Calculated properties

crystal & symmetry & system & functional & remark & result & experiment \\
\hline
sphalerite ZnSe & - & - & DFT (PBEsol) & - & volume 22.3 Å^3/atom & volume = 22.55 Å³/atom (diffraction) \\
intermetallic SrInGa & P6$_3$/mmc & - & r2SCAN meta-GGA & - & ΔE$_f$ -0.55 eV atom⁻¹ & - \\
vanadium rhenium selenide VReSe$_4$ & - & nanosheet & DFT-LDA & - & CBM effective mass 0.63 m_e & - \\
Y2Sc2AlN5 & R3m & Sr substituting for Y (site 1 of 2), 1 in 6 & DFT (PBEsol) & - & a 3.243 Å; c 39.55 Å; average bond length at the dopant site (6 nearest neighbors) 2.491 Å; volumetric strain based on volume per atom 1.427 % & - \\
Zr$_2$PCl$_2$ & R$\bar{3}$m & - & r2SCAN+rVV10 & - & current spin polarization (I$_{maj}$ − I$_{min}$)/(I$_{maj}$ + I$_{min}$) 0.0 %; root mean square Fermi velocity 2.29 10⁵ m/s; min. plasma freq. over all directions 0.17 eV; ρ$_{0λ}$ 37.7 10⁻¹⁶ Ω m²; minimum ρλ over the transport axes 25.2 10⁻¹⁶ Ω m²; largest plasma energy ħω_p along any direction 2.13 eV & - \\
tetragonal rutile SnO$_2$ & - & relaxed from the rutile structure & DFT (PBEsol) & without LO-TO splitting & highest Γ-point phonon frequency 733 1/cm & highest zone-centre phonon = 777 cm⁻¹ (rutile, single crystal, B2g mode) \\
NaRhGeO$_4$ & Pmmn & - & r2SCAN meta-GGA & - & volumetric mass density 5.15 g/cm3; signed distance to the hull of all other phases (positive above) -6 meV per atom; energy of cohesion 4.69 eV atom⁻¹ & - \\
cesium lanthanum cadmium telluride CsLaCdTe$_3$ & R3m & - & r2SCAN meta-GGA & - & volumetric mass density 5.18 g/cm3; signed distance to the hull of all other phases (positive above) 52 meV per atom; energy of cohesion 3.42 eV atom⁻¹ & CsLaCdTe3 (orthorhombic, Cmcm): density = 5.404 g/cm³ (calculated from X-ray cell) \\
cesium sodium cadmium telluride CsNaCdTe$_2$ & I$\bar{4}$m2 & - & HSE06 hybrid DFT & - & calculated direct gap E$_g$^dir 1.99 eV & - \\
thorium magnesium hydride ThMgH$_6$ & R$\bar{3}$m & - & r2SCAN meta-GGA & - & net magnetic moment μ 0.00 μB per atom & - \\
Li2MgSiO4 & I-4 & - & r2SCAN meta-GGA & - & ΔE$_f$ -2.80 eV atom⁻¹ & - \\
potassium protactinium fluoride KPaF$_6$ & Cmme & - & r2SCAN meta-GGA & - & calculated direct gap E$_g$^dir 4.66 eV & - \\
CdI2-type MgI$_2$ & - & - & HSE06@PBE & - & calculated VBM–CBM gap 4.46 eV & - \\
LiI & Fm-3m & -1.5% biaxial strain in the (001) plane & DFT (PBEsol) & - & lowest zone-centre optic mode frequency (negative when imaginary) 137.5 1/cm & - \\
cubic SrCl$_2$ & - & under biaxial strain of +2% in the (001) plane & DFT-LDA & - & lowest zone-centre optic mode frequency (negative when imaginary) 149.6 1/cm & - \\
cubic GaP & - & at a pressure of 1 GPa & DFT (PBE) & - & CBM effective mass 0.31 m_e & GaP (F-43m) at ambient pressure: electron mass = 0.35 m_e (298 K) \\
NiAs-type VP & P63/mmc & - & PET-OMAD-S (machine-learned potential) & - & volume 12.9 Å^3/atom & volume = 13.62 Å³/atom (diffraction) \\
copper tantalum oxide CuTaO$_3$ & R$\bar{3}$c & - & DFT-LDA & - & ΔE$_f$ -2.43 eV atom⁻¹ & - \\
beta-cristobalite SiO$_2$ & I$\bar{4}$2d & +2% strain along the [001] axis, no transverse cell relaxation & PBE0@PBE & - & calculated lowest direct bandgap 8.293 eV & unstrained SiO2 (P42/mnm): optical gap = 8.75 eV (single crystal, 290 K, optical absorption threshold) \\
famatinite Cu$_3$SbS$_4$ & I$\bar{4}$2m & at a pressure of 4 GPa & DFT (PBE) & - & volume 19.0 Å^3/atom & Cu3SbS4 (I-42m) at ambient pressure: volume = 19.49 Å³/atom (diffraction) \\
copper nickel oxide Cu$_2$NiO$_4$ & P$\bar{1}$ & - & r2SCAN+U & - & volume 10.3 Å^3/atom & - \\
Bi$_3$SbSeTe$_5$ & Pm & nanosheet, 2 monolayers & PET-OMat-S+D3(BJ) (machine-learned potential) & - & cleavage energy E$_{cl}$ 0.40 J/m2 & - \\
Bi2NiMnO6 & R3 & - & r2SCAN+U & - & volumetric mass density 8.80 g/cm3; signed distance to the hull of all other phases (positive above) 17 meV per atom & - \\
beryllium telluride BeTe & F$\bar{4}$3m & under biaxial strain of -0.8% in the (001) plane & DFT (PBEsol) & - & compression modulus 64 GPa & unstrained BeTe (zinc blende (B3), F-43m): bulk modulus = 66.8 GPa (powder, 300 K) \\